Computed values

formula  space group  theory  result  measured
rhombohedral AgAsSe₂  R3̄m  revPBE  lattice constant a 3.944 Å; lattice constant c 19.979 Å  a = 3.915, c = 20.376 Å (diffraction)
orthorhombic TaW₄Mo₃  Pmmm  r²SCAN  elastic constant (C11) 508 GPa; elastic constant (C12) 179 GPa; elastic constant (C13) 178 GPa; elastic constant (C22) 467 GPa; elastic constant (C23) 220 GPa; elastic constant (C33) 462 GPa  -